First-principles data

r²SCAN predicts that YCuPO (P4/nmm) has an unscreened intraband plasma energy of 3.61 eV, a lowest bare plasma energy over all polarisations of 0.91 eV, a lowest plasmon frequency of 1.67 eV, a width of the transparency window above the plasmon of 0.27 eV, a solar absorptivity of the opaque material of 59 % and a visible light transmittance of a 10 nm film of 62 %.

r²SCAN gives holmium stannate pyrochlore a Pugh's ratio B/G of 1.82, a longitudinal elastic wave velocity (vl) of 6.39 km/s, a transverse speed of sound of 3.60 km/s, an average elastic wave velocity vm of 4.00 km/s, a θ_Debye of 512 K and a lower limit of lattice thermal conductivity of 1.4 W/m-K.

r2SCAN+rVV10 with HSE06 band edges predicts that K2O(111) with a Ti2InN(0001) overlayer (remark: this method failed a lab check: a barrier's change between two metals on one substrate) has a Schottky barrier Φn of 2.56 eV and a Schottky barrier Φp of 0.654 eV.

PET-OMAD-S (machine-learned potential) gives CdIn2O6Si (R3) (+2.25% biaxial strain in the (0001) plane, other dimensions held) a strain energy per atom of 15.80 meV per atom and an average in-plane stress (tensile positive) of 9.302 GPa.

HISS gives As2In4PSb (I-42m) a calculated minimum direct band gap of 0.769 eV and a directionally averaged hole effective mass (harmonic mean) of 0.116 m₀.

r²SCAN gives CaCu5-type Cu5La a 400–700 nm absorption cross section per volume of a sphere in water in the small-particle limit of 24 μm²/μm³ and a 700–1350 nm absorption cross section per volume of a sphere in water in the small-particle limit of 4.0 μm²/μm³.

r2SCAN+rVV10 with HSE06 band edges predicts that CaF2(111) with a LaMg(100) overlayer (remark: this method failed a lab check: a barrier's change between two metals on one substrate) has a Schottky barrier Φn of 1.47 eV and a Schottky barrier Φp of 8.03 eV.

r2SCAN+rVV10 predicts that MnSe3Zr (P2_1/m) (at 600 K) has a median group velocity of heat-carrying phonons along the direction of lowest thermal conductivity of 1.4 km/s and a median relaxation time of heat-carrying phonons along the lowest-κ direction of 5.8 ps.

r²SCAN predicts that MgCu4Ge2 (R-3m) has a 400–700 nm absorption cross section per volume of a sphere in water in the small-particle limit of 19 μm²/μm³ and a 700–1350 nm absorption cross section per volume of a sphere in water in the small-particle limit of 4.0 μm²/μm³.

r2SCAN+rVV10 gives C10H9N3O3 (P-1) an average QTAIM atomic volume of C of 9.2 Å³, an average QTAIM atomic volume of H of 4.7 Å³, an average QTAIM atomic volume of O of 16.3 Å³ and an average QTAIM atomic volume of N of 12.3 Å³.

r²SCAN gives CsK2O5Pu (Immm) a calculated band-gap energy of 1.93 eV.

r²SCAN gives C3N3Sb2Ti8 (P-3m1) an electric field gradient Vzz at Sb of -24.3 ×10²¹ V/m², an EFG asymmetry (Sb) of 0.00, an absolute value of the nuclear quadrupole coupling constant of antimony of 319 MHz and a highest nuclear quadrupole resonance frequency of antimony of 95.8 MHz.

GGA-PBEsol predicts that BaCu6Si2Sr (P-4m2) (1 + 1 superlattice) has a ΔEf of -0.18 eV atom⁻¹.

r2SCAN+U gives CrK2NaO4 (I-4) a Weiss temperature of -4.2 K.

WC predicts that 9R-ZnS (R3m) has a ΘD (elastic) of 328.2 K. In experiments on ZnS (F-43m), the Debye temperature is 339 K (calorimetric, low-temperature heat capacity).

PET-OMat-S (machine-learned potential) predicts that Ru3W5 (Cmmm) has a ΔEf of 0.11 eV atom⁻¹.